Computed values

At the r²SCAN level, CoAl with Cu on 5 of 10 Co sites shows a relative volume of formation of -9.76 %, an enthalpy of formation of -0.4071 eV/atom and a decomposition energy (compound minus competing phases) of -0.0172 eV/atom.
According to PET-MAD, harmonic, at constant volume, on a structure that the potential relaxed and DFT didn't, MgAl3O (P3m1) has a lattice specific heat Cv at 298 K (harmonic phonons, ML potential) of 104.5 J/(mol K).
At the r2SCAN+rVV10, harmonic level, HgBe₂Te₃ (Pmn2₁) shows an upper edge divided by lower edge of the lowest-frequency gap in the r2SCAN phonon spectrum (set to 1 without a gap) of 2.2, a DFT-r2SCAN zero point energy of 38.6 meV per atom and a vibrational contribution to the entropy at 298 K using the r²SCAN functional of 212.4 J/(mol K).
According to PET-MAD, harmonic, on a structure that the potential relaxed and DFT didn't, YGa₃O₆ (P4₂/nmc) has an ω_upper/ω_lower of the lowest phonon gap (MLIP, 1 if none) of 1, a ZPE (MLIP) of 67.1 meV per atom and a MLIP vibrational entropy S_vib at 298 K of 184 J/(mol K).
According to PBEsol+DMFT, a (10-10) thin film of Ti₃In (~10 Å thick, outermost In replaced by Sn) has a coefficient of the T-linear term in the electronic heat capacity of 20.664 mJ/(mol K²).
At the PBEsol+DMFT level, V₂Co₃Ni (C2) shows a coefficient of the T-linear term in the electronic heat capacity of 35.976 mJ/(mol K²).
At the PBEsol+DMFT level, 3R-Nb₂CS₂ shows a coefficient of the T-linear term in the electronic heat capacity of 3.775 mJ/(mol K²).
According to PBEsol+DMFT, Ti₂CrCoPt₂Al₂ (F222) has a coefficient of the T-linear term in the electronic heat capacity of 17.712 mJ/(mol K²).
According to r2SCAN+rVV10, CaSnS₂ (P2₁/m) has a vibrational entropy S_vib at T = 50 K of 16.4 J/(mol K), a vibrational entropy S_vib at T = 100 K of 47.6 J/(mol K), a vibrational entropy S_vib at T = 200 K of 100.8 J/(mol K), a vibrational entropy S_vib at T = 298 K of 136.8 J/(mol K), a vibrational entropy S_vib at T = 600 K of 204.4 J/(mol K) and a vibrational entropy S_vib at T = 1000 K of 254.8 J/(mol K).
At the r²SCAN level, LaNi₂Ge (P6₃/mmc) shows an energy above the ground-state hull of 34 meV per atom, an energy of cohesion of 4.84 eV/atom, a density of states at the Fermi level of 0.63 per eV per atom, a bare Sommerfeld coefficient of 5.92 mJ/(mol K²) and a ρ of 7.56 g cm⁻³.
At the PBEsol+DMFT level, K₂MgCoH₆ (P-3m1) (at 2.5 gigapascals) shows a coefficient of the T-linear term in the electronic heat capacity of 9.37 mJ/(mol K²).
According to r²SCAN, Mg₂NiGa₆ (C2/m) has an energy above the ground-state hull of 91 meV per atom, an energy of cohesion of 2.92 eV/atom, a density of states at the Fermi level of 0.32 per eV per atom, a bare Sommerfeld coefficient of 6.84 mJ/(mol K²) and a ρ of 5.77 g cm⁻³.
According to r²SCAN, MnCoP₂ (Pmc2₁) has an energy above the ground-state hull of 55 meV per atom, an energy of cohesion of 4.21 eV/atom, a density of states at the Fermi level of 0.41 per eV per atom, a bare Sommerfeld coefficient of 3.84 mJ/(mol K²) and a ρ of 6.25 g cm⁻³.
At the r²SCAN level, AgAlCr₄S₈ (F-43m) shows a vibrational entropy S_vib at T = 50 K of 22 J/(mol K), a vibrational entropy S_vib at T = 100 K of 85 J/(mol K), a vibrational entropy S_vib at T = 200 K of 228 J/(mol K), a vibrational entropy S_vib at T = 298 K of 342 J/(mol K), a vibrational entropy S_vib at T = 600 K of 568 J/(mol K) and a vibrational entropy S_vib at T = 1000 K of 743 J/(mol K).
At the PBEsol+DMFT level, A15 V₃Ir (Pm-3n) shows a coefficient of the T-linear term in the electronic heat capacity of 8.108 mJ/(mol K²).
According to PBEsol+DMFT, a Ti₄Ta₄W₃(100) slab (C2/m) (thickness t = 14.4 Å) has a coefficient of the T-linear term in the electronic heat capacity of 37.49 mJ/(mol K²).
According to r2SCAN+rVV10, Na₄Y₃PaSe₈ (R-3m) has an energy above the ground-state hull of 25 meV per atom, an energy of cohesion of 4.73 eV/atom, a density of states at the Fermi level of 0.33 per eV per atom, a bare Sommerfeld coefficient of 12.5 mJ/(mol K²), a ρ of 5.00 g cm⁻³ and a SOC-corrected formation energy of -1.852 eV/atom.
At the r²SCAN level, B33 HfPt (Cmcm) shows an energy above the ground-state hull of 0.0 meV per atom, an energy of cohesion of 7.24 eV/atom, a density of states at the Fermi level of 0.40 per eV per atom, a bare Sommerfeld coefficient of 1.88 mJ/(mol K²), a ρ of 16.63 g cm⁻³ and a SOC-corrected formation energy of -1.218 eV/atom. As measured, it has a formation enthalpy of -226 kJ/mol (experimental value quoted from Gachon et al.).
At the r²SCAN level, La₃RhAg (Cmcm) shows an energy above the ground-state hull of 32 meV per atom, an energy of cohesion of 4.47 eV/atom, a density of states at the Fermi level of 1.11 per eV per atom, a bare Sommerfeld coefficient of 13.05 mJ/(mol K²) and a ρ of 7.12 g cm⁻³.
According to a learned potential, harmonic, at constant volume, without any electrons' part, on a structure that the potential relaxed and DFT didn't, Y₃BiSe₂ (P-3m1) has a lattice specific heat Cv at 298 K (harmonic phonons, ML potential) of 144.0 J/(mol K).
At the r²SCAN level, Cr₂Pt₉Sb (P4/mmm) shows an energy above the ground-state hull of 36 meV per atom, an energy of cohesion of 5.33 eV/atom, a density of states at the Fermi level of 1.00 per eV per atom, a bare Sommerfeld coefficient of 28.2 mJ/(mol K²), a ρ of 17.78 g cm⁻³ and a SOC-corrected formation energy of -0.256 eV/atom.
At the r²SCAN level, CaLa₃N₄ (Pm-3m) shows an energy above the ground-state hull of 72 meV per atom, an energy of cohesion of 5.42 eV/atom, a density of states at the Fermi level of 0.50 per eV per atom, a bare Sommerfeld coefficient of 9.44 mJ/(mol K²) and a ρ of 6.03 g cm⁻³.
According to r²SCAN, InTi4N2S (P-6m2) has an energy above the ground-state hull of 25 meV per atom, an energy of cohesion of 5.69 eV/atom, a density of states at the Fermi level of 0.52 per eV per atom, a bare Sommerfeld coefficient of 9.84 mJ/(mol K²) and a ρ of 5.74 g cm⁻³.
According to r²SCAN, SrRh2Ga2 (Fddd) has an energy above the ground-state hull of 0.0 meV per atom, an energy of cohesion of 4.44 eV/atom, a density of states at the Fermi level of 0.017 per eV per atom, a bare Sommerfeld coefficient of 0.20 mJ/(mol K²) and a ρ of 7.06 g cm⁻³.
At the r2SCAN+rVV10 level, Cs₂LiPuI₆ (C2/m) shows a vibrational entropy S_vib at T = 50 K of 168 J/(mol K), a vibrational entropy S_vib at T = 100 K of 306 J/(mol K), a vibrational entropy S_vib at T = 200 K of 467 J/(mol K), a vibrational entropy S_vib at T = 298 K of 564 J/(mol K), a vibrational entropy S_vib at T = 600 K of 737 J/(mol K) and a vibrational entropy S_vib at T = 1000 K of 864 J/(mol K).
At the r²SCAN level, BaCuTiS₃ (Cmcm) shows a CV,m at 50 K of 39.0 J/(mol K), a CV,m at 100 K of 86.4 J/(mol K), a CV,m at 200 K of 126.6 J/(mol K), a CV,m at 298 K of 138.6 J/(mol K), a CV,m at 600 K of 146.4 J/(mol K) and a CV,m at 1000 K of 148.8 J/(mol K).
At the PBEsol+DMFT level, Sc₂RuAu (P4/mmm) shows a coefficient of the T-linear term in the electronic heat capacity of 5.060 mJ/(mol K²).
According to r²SCAN, Sr₅Cr₂N₆ (C2/c) has a vibrational entropy S_vib at T = 50 K of 31 J/(mol K), a vibrational entropy S_vib at T = 100 K of 100 J/(mol K), a vibrational entropy S_vib at T = 200 K of 225 J/(mol K), a vibrational entropy S_vib at T = 298 K of 324 J/(mol K), a vibrational entropy S_vib at T = 600 K of 525 J/(mol K) and a vibrational entropy S_vib at T = 1000 K of 685 J/(mol K).
According to r²SCAN, Tb₂NiAs₂ (P6₃/mmc) has an energy above the ground-state hull of 28 meV per atom, a density of states at the Fermi level of 0.23 per eV per atom, a bare Sommerfeld coefficient of 2.75 mJ/(mol K²) and a ρ of 8.44 g cm⁻³.
According to r²SCAN, LaMnFeGe2 (I-4m2) has an energy above the ground-state hull of 37 meV per atom, an energy of cohesion of 4.45 eV/atom, a density of states at the Fermi level of 0.20 per eV per atom, a bare Sommerfeld coefficient of 2.40 mJ/(mol K²) and a ρ of 6.93 g cm⁻³.
According to PBEsol+DMFT, D019 Fe₃Ge (P6₃/mmc) (-3.6% biaxial strain in (0001), no Poisson relaxation) has a coefficient of the T-linear term in the electronic heat capacity of 71.16 mJ/(mol K²).
At the r²SCAN level, Sc₂CoSn₆ (Cmmm) shows an energy above the ground-state hull of 28 meV per atom, an energy of cohesion of 3.88 eV/atom, a density of states at the Fermi level of 0.43 per eV per atom, a bare Sommerfeld coefficient of 9.18 mJ/(mol K²), a ρ of 7.13 g cm⁻³ and a SOC-corrected formation energy of -0.289 eV/atom.